A15 Ti₃Pt (at a pressure of 3 GPa) was studied in DFT (PBEsol), where its lowest optical-branch frequency at the BZ center (negative for an imaginary mode) equals 120.4 cm⁻¹.
Rb2CePa2Te6 (C2/m) was studied in r2SCAN+rVV10, where its magnitude of the spin contribution to the cerium magnetic moment in the presence of SOC equals 1.09 μ_B, its magnitude of the spin contribution to the protactinium magnetic moment in the presence of SOC equals 1.20 μ_B and its net spin moment μ_S from a spin-orbit calculation equals 3.82 μB per formula unit.
Within r2SCAN with HSE06 band edges, La(Ca) in takedaite (Ca₃(BO₃)₂) (in the growth regime where the defect forms most readily) (remark: further charges may be stable) is found to have a formation energy for E_F in the middle of the band gap of -0.33 eV.
La(Y) in C-type Y₂O₃ (8a site (0, 0, 0), most favorable growth conditions for the defect) was studied in r2SCAN with HSE06 band edges, where its formation energy for E_F in the middle of the band gap equals 0.28 eV.
NaAgPbCl4 (Imma) was studied in r2SCAN+rVV10, where its first-neighbor distance r(Ag–Cl) equals 2.53 Å, its first-neighbor distance r(Na–Cl) equals 2.76 Å and its first-neighbor distance r(Pb–Cl) equals 2.86 Å.
Sn(In) (site 1 of 3) in Pt₃In₂ (P6₃/mmc, no. 194) (substituted fraction x = 1/16) was studied in DFT (PBEsol), where its near-Fermi-level density of states (DOS, window half-width ≈ 0.4 eV) equals 0.224 states/eV per atom.
Sr₄OF₆ (P4₂/nmc, no. 137) was studied in DFT (r2SCAN), where its root-mean-square displacement of strontium along the c axis at 298 K equals 0.087 Å, its 298 K rms displacement ⟨u_⊥c²⟩^(1/2) of strontium atoms equals 0.087 Å, its root-mean-square displacement of oxygen along the c axis at 298 K equals 0.103 Å, its 298 K rms displacement ⟨u_⊥c²⟩^(1/2) of oxygen atoms equals 0.089 Å, its root-mean-square displacement of fluorine along the c axis at 298 K equals 0.104 Å and its 298 K rms displacement ⟨u_⊥c²⟩^(1/2) of fluorine atoms equals 0.108 Å.
L10 CoPt was studied in DFT (PBEsol), where its unit-cell edge length a equals 2.656 Å and its c equals 3.670 Å. Measurements on it find a = 2.691, c = 3.684 Å (diffraction).
BaCuCrSe3 (P21/m) (at 300 K) was studied in DFT (r2SCAN), where its lattice thermal conductivity (κ_l) along [100] equals 1.6 W m⁻¹ K⁻¹, its lattice thermal conductivity along [010] equals 3.1 W m⁻¹ K⁻¹ and its lattice part of the thermal conductivity along c equals 1.9 W m⁻¹ K⁻¹.
Pb3SnTe4 (C2/m) (+0.5% biaxial strain in the (001) plane) was studied in GFN1-xTB (tight binding), where its cell volume per atom equals 29 Å³ per atom.
Within r2SCAN+rVV10, CsTi₅Te₈ (C2/m, no. 12) is found to have a ⟨q_Bader⟩(Cs) of 0.77 e, a ⟨q_Bader⟩(Ti) of 1.41 e and a ⟨q_Bader⟩(Te) of -0.98 e.
Within DFT (r2SCAN), the Hᵢ–C(O) center in cubic In₂O₃ (remark: the host may rearrange around C_O–H_i(+5); C_O–H_i(+5) may not be converged; the host may rearrange around C_O(+4)) is found to have a pairing energy (positive if bound) for (C(O)–Hᵢ) (q = +5) formed from C(O) (q = +4) + Hᵢ (q = +1) of -1.07 eV.
KMo₃O₆(PO₄)₂ (P2₁/m, no. 11) was studied in r2SCAN+U, where its electron DOS effective mass equals 9.3 m_0, its N_c at 300 K equals 7.1e+20 cm⁻³, its gap to the next-higher conduction band in the same spin channel equals 0.00 eV, its energy separation to the opposite-spin conduction band minimum equals 0.08 eV, its effective hole mass equals 5.8 m_0 and its m_h* (DOS) equals 7.7 m_0.
Within DFT (PBEsol), Ca₂AgO₃ (C2/m, no. 12) is found to have a cell volume per atom of 13 Å³ per atom.
Within hybrid DFT (HSE06), Sr₂MnTeO₆ (I4/m, no. 87) is found to have a calculated smallest valence-to-conduction band separation at the same k-point of 2.48 eV and a calculated band gap including spin-orbit coupling of 2.49 eV.
wurtzite CdO (P63mc) (started as wurtzite) was studied in DFT (r2SCAN), where its unit-cell edge length a equals 3.665 Å, its c equals 5.663 Å, its crystallographic density D_x equals 6.473 g/cm^3, its average nearest-neighbor distance ⟨d_NN⟩ equals 2.200 Å and its shortest Cd nearest-neighbor distance equals 2.200 Å. When CdO (Fm-3m) is measured, the density is 8.11 g/cm³ (crystalline).
ordered InSb₀.₇₅As₀.₂₅ (P3m1, no. 156) was studied in DFT (LDA), where its ΔH_f equals -0.1 eV/atom.
Within DFT (r2SCAN), Sc₃PdGa₂AlGe₂ (Amm2, no. 38) (remark: metallic, and in good metals electrons carry most of the heat) is found to have a B/G of 1.78, a longitudinal acoustic velocity of 5.59 km/s, a speed of sound (transverse waves) of 3.17 km/s, a mean sound speed of 3.53 km/s, a Debye temp. of 405 K and an amorphous limit of the lattice thermal conductivity of 0.99 W m⁻¹ K⁻¹.
Within r2SCAN+SOC, Bi3O2S3 (I4/mmm) (remark: The undoped crystal's own electrons and holes change the coefficient by 10 μV/K or more up to 10¹⁹ per cm³ at 300 K, up to 10²⁰ at 600 K and up to 10²¹ at 900 K, and the second set's often at heavier doping and lower temperature too. Those values, of which some even have their sign reversed, hang on the gap, and on giving electrons and holes the same relaxation time. r2SCAN usually makes a gap too narrow. HSE06 gives these bands a gap of 0.36 eV) is found to have an undoped conductivity σ along lattice vector a divided by scattering time τ at 300 K of 1.3 ×10¹⁸ per Ω m s, an undoped conductivity σ along lattice vector a divided by scattering time τ at 600 K of 7.4 ×10¹⁸ per Ω m s and an undoped conductivity σ along lattice vector a divided by scattering time τ at 900 K of 15 ×10¹⁸ per Ω m s.
W₆Ag (R3̄, no. 148) was studied in PET-OMAD-S (machine-learned potential) (remark: without LO-TO splitting), where its ω_max(Γ) equals 197 cm⁻¹.
CrNpO₄(OH)₂ (P1̄, no. 2) was studied in DFT (r2SCAN), where its Cr local moment equals 2.25 μ_B and its Np local moment equals 0.36 μ_B.
CsSi₂₇Sb₃ (Pmma, no. 51) was studied in DFT (r2SCAN), where its crystallographic density D_x equals 2.91 g/cm^3, its energy above the lowest-energy combination of other phases equals 20 meV/atom and its E_coh equals 4.36 eV/atom.
Ti₄MnPd (P4/mmm, no. 123) was studied in DFT (r2SCAN), where its net magnetization equals 0.0 Bohr magnetons per atom.
Within r2SCAN+rVV10, C₁₂H₁₂CuN₁₂ (C2/c, no. 15) is found to have a second-order elastic constant C44 of 6.1 GPa, a second-order elastic constant C55 of 12.0 GPa, a second-order elastic constant C66 of 5.4 GPa, a second-order elastic constant C15 of -9.6 GPa, a second-order elastic constant C25 of -2.9 GPa and a second-order elastic constant C35 of -2.2 GPa.
GaCr₃Se₅ (C2/m, no. 12) was studied in hybrid DFT (HSE06), where its calculated energy band gap equals 0.7 eV.
EuAcAl3O7 (P21) was studied in DFT (r2SCAN), where its first-neighbor distance r(Al–O) equals 1.73 Å, its first-neighbor distance r(Eu–O) equals 2.48 Å and its first-neighbor distance r(Ac–O) equals 2.52 Å.
Ac₂SI₂ (R3̄m, no. 166) was studied in r2SCAN+rVV10, where its reflection dip wavelength λ_dip equals 400 nm and its dip reflectance equals 8 %.
Pmmn Cu3Ge(100) on P21/m HfSe3(001) was studied in r2SCAN+rVV10 with HSE06 band edges (remark: this method failed a lab check: a barrier's change between two metals on one substrate), where its E_c − E_F at the interface equals 0.109 eV and its E_F − E_v at the interface equals 0.717 eV.
Na₂YInO₄ (P2/m, no. 10) was studied in r2SCANh, where its calculated min. direct gap equals 4.180 eV.
Br on S's site in Sb2AsS2 (C2/m) (site 4i at 0.2 0 0.74) was studied in r2SCAN+rVV10 with HSE06 band edges (remark: further charges may be stable), where its (+/0) CTL above the VBM equals 0.64 eV and its (+/0) CTL below the CBM equals 0.00 eV.
Within DFT (r2SCAN), Y₂RhZn (P2₁/m, no. 11) is found to have a ΔH_f of -0.6 eV/atom.
NbP₂S₈ (P4̄n2, no. 118) (at 300 kelvin) was studied in DFT (r2SCAN), where its 50% quantile of the κ_L-weighted phonon frequency distribution equals 38 cm⁻¹ and its 90% quantile of the κ_L-weighted phonon frequency distribution equals 86 cm⁻¹.